When an As2Se3(201) slab (Pnma) is calculated with r²SCAN+rVV10, the surface energy is 0.23 J/m2.

When glassy arsenic-tellurium (13 at.% As and 87 at.% Te) is calculated with r²SCAN with HSE06's shift, the refractive index at 1550 nm is 4.903.

We ran PBEsol on anticotunnite Li2O (+1% [010] uniaxial strain, lateral dimensions fixed) and found that its lowest optical phonon at the zone centre (negative if imaginary) is 154.7 cm⁻¹, its mean electronic relative permittivity is 3.097 and its long-wavelength refractive index (mean over directions) is 1.760. Experimentally, unstrained Li2O (Fm-3m) has an electronic permittivity of 2.68 (infrared reflectivity) and a refractive index of 1.644 (at 589 nm, handbook value).

We ran r2SCAN on non-crystalline tungsten-titanium (51 at.% W and 49 at.% Ti) (remark: a learned potential made the glass; some cells are partly ordered; this method failed its lab check) and found that its total thermal conductivity (100 K) is 2.00 W/(m K), its total thermal conductivity (150 K) is 2.85 W/(m K), its total thermal conductivity (200 K) is 3.68 W/(m K), its total thermal conductivity (250 K) is 4.50 W/(m K), its total thermal conductivity (400 K) is 7.00 W/(m K) and its total thermal conductivity (500 K) is 8.69 W/(m K).

When K3WO3F3 (R3) is calculated with r2SCAN, the electron density of states mass is 3.4 m_e, the effective density of conduction states at 300 K is 1.6e+20 per cm³, the distance to the next conduction band is 0.36 eV, the hole density of states mass is 42 m_e, the effective density of valence states at 300 K is 6.9e+21 per cm³ and the distance to the next valence band is 0.17 eV.

We ran r2SCAN on Ca4RhSn8 (Pmm2) and found that its formation energy is -0.49 eV/atom.

When La4Zn2In (R-3m) is calculated with r2SCAN, the largest spin moment within a sphere is 0.18 μB.

We ran PBEsol on RuAl3 (Pm-3n) and found that its volume is 14.4 Å³/atom.

When HfRu2Zn (P4/mmm) is calculated with r2SCAN, the interband ε2 (3 eV) is 18 and the interband ε2 (5 eV) is 11.

When MnFe2Si (Fm-3m) (-1.5% uniaxial strain along [001]) is calculated with PBEsol, the lowest optical phonon at the zone centre (negative if imaginary) is 253.3 cm⁻¹.

We ran r²SCAN+rVV10 with HSE06 band edges on the KTbS2(0001)/SrY2O4(100) heterojunction (remark: 4f levels left out) and found that its valence offset (film less substrate) is 1.25 eV and its conduction offset (film less substrate) is -0.91 eV.

We ran r2SCAN on NiZr2S4 (Cm) (T = 600 K) and found that its lattice thermal conductivity is 4.7 W/(m K), its isotopically pure lattice thermal conductivity is 4.7 W/(m K), its lattice thermal conductivity in 100 nm grains is 2.9 W/(m K), its lattice thermal diffusivity is 2.2 mm²/s, its isochoric heat capacity is 2.08 MJ/(m³ K) and its heat capacity weighted anharmonic linewidth percent of frequency is 2.9.

We ran r²SCAN+rVV10 on Sc2S3 (P-3m1) (remark: without LO-TO splitting) and found that its highest zone-center phonon is 370 cm-1.

When Cs2LiPO4 (Cmc21) is calculated with r2SCAN, the powder d is 1.18 pm/V, the largest d with pump and harmonic polarised alike is 1.71 pm/V and the Miller ratio is 0.261 pm/V.

We ran r2SCAN on MoPd (Pmma) and found that its field gradient Vzz (Mo) is -5.70 ×10²¹ V/m², its field gradient's asymmetry (Mo) is 0.55, its quadrupole coupling size (Mo) is 3.03 MHz, its highest NQR line (Mo) is 0.863 MHz, its field gradient Vzz (Pd) is 1.08 ×10²¹ V/m² and its field gradient's asymmetry (Pd) is 0.19.

When Ca4MnO5 (C2/m) is calculated with r²SCAN+U, the density is 3.72 g/cm³ and the energy above competing phases is 17 meV/atom.

We ran r2SCAN on Ag2Au3 (I4/mmm) and found that its electron phonon coupling lambda is 0.20, its three lowest branches share of lambda is 29 %, its superconducting temperature is 0.00 K, its superconducting temperature anisotropic is 0.00 K, its Sommerfeld coefficient with phonon enhancement is 3.7 mJ/(K² mol of formula units) and its states of both spins at Fermi level is 0.26 per eV per atom.

When Bi3SbTe6 (P21/m) is calculated with r²SCAN + SOC (remark: The undoped crystal's own electrons and holes change the coefficient by 10 μV/K or more up to 10¹⁹ per cm³ at 600 K and up to 10²⁰ at 900 K, and the second set's often at heavier doping and lower temperature too. Those values, of which some even have their sign reversed, hang on the gap, and on giving electrons and holes the same relaxation time. r2SCAN usually makes a gap too narrow. HSE06 gives these bands a gap of 0.48 eV), the undoped carriers of each sign (300 K) is 2.8e+16 per cm³, the undoped carriers of each sign (600 K) is 3.8e+18 per cm³ and the undoped carriers of each sign (900 K) is 2.5e+19 per cm³.

When Ni2Ti3V(PO4)6 (P1) is calculated with r²SCAN+U, the distance to the next valence band of its spin is 2.58 eV and the distance to the valence top of the other spin is 0.92 eV.

We ran r2SCAN on Lu6NpO12 (R-3) and found that its energy above hull is 0.0 meV/atom, its cohesive energy is 7.14 eV/atom, its density is 9.75 g/cm³ and its formation energy with spin-orbit coupling is -3.759 eV/atom.

When Be2SnSiP4 (I-4) is calculated with HSE06 + SOC, the undoped Seebeck coefficient with scattering by density of states (900 K) is -236 μV/K.

We ran r2SCAN on Au7Zn3 (C2/m) and found that its elastic constant (C44) is 18.4 GPa, its elastic constant (C55) is 10.3 GPa, its elastic constant (C66) is 24.3 GPa, its elastic constant (C15) is 2.3 GPa, its elastic constant (C25) is 1.0 GPa and its elastic constant (C35) is -12.4 GPa.

We ran r2SCAN on KNa3MoO5 (C2/m) and found that its field gradient Vzz (K) is 1.17 ×10²¹ V/m², its field gradient's asymmetry (K) is 1, its quadrupole coupling size (K) is 1.71 MHz, its highest NQR line (K) is 0.985 MHz, its field gradient Vzz (Mo) is -14.8 ×10²¹ V/m² and its field gradient's asymmetry (Mo) is 0.08.

We ran r2SCAN on Cs4SrU3O12 (Im-3m) and found that its volume is 17.6 Å³/atom.

When Sr2LaRuO6 (P21/c) is calculated with r2SCAN, the elastic constant (C11) is 192 GPa, the elastic constant (C12) is 125 GPa, the elastic constant (C13) is 85.4 GPa, the elastic constant (C22) is 204 GPa, the elastic constant (C23) is 79.4 GPa and the elastic constant (C33) is 231 GPa.

We ran r2SCAN on HoBiCd2O6 (R3) (remark: 4f levels left out) and found that its energy above hull is 0.0 meV/atom, its density is 8.36 g/cm³ and its formation energy with spin-orbit coupling is -1.807 eV/atom.

We ran r2SCAN on Nb4CP2 (P-62m) and found that its unscreened plasma energy of free electrons is 2.90 eV, its least unscreened plasma energy over polarisations is 2.52 eV, its lowest plasmon is 21.52 eV, its sunlight absorbed by an opaque piece is 42 %, its daylight through a 10 nm film is 19 % and its width of hyperbolic range is 0.00 eV.

We ran r2SCAN on Ti2CBi (R-3m) and found that its magnetisation is 0.059 T and its spin polarisation at Fermi level is 14 %.

When non-crystalline zirconium-silicon (73 at.% Zr and 27 at.% Si) is calculated with r2SCAN (remark: a learned potential made the glass; this method failed its lab check), the total thermal conductivity (100 K) is 1.80 W/(m K), the total thermal conductivity (150 K) is 2.54 W/(m K), the total thermal conductivity (200 K) is 3.24 W/(m K), the total thermal conductivity (250 K) is 3.93 W/(m K), the total thermal conductivity (400 K) is 5.98 W/(m K) and the total thermal conductivity (500 K) is 7.35 W/(m K).

We ran r²SCAN+U on Rb3Mo10O30 (C2/m) and found that its log moment slope with log volume is 0.08 and its hydrostatic bulk modulus is 31.9 GPa.

We ran r2SCAN on V2W3Mo (C2/m) and found that its elastic constant (C46) is -1.4 GPa.

We ran r2SCAN on a (101)-oriented film of Pt4Au (≈10-Å-thick layer, film plane {531} in the underlying cubic frame, outermost Pt exchanged for Ni) (remark: doubtful) and found that its work function is 4.83 eV.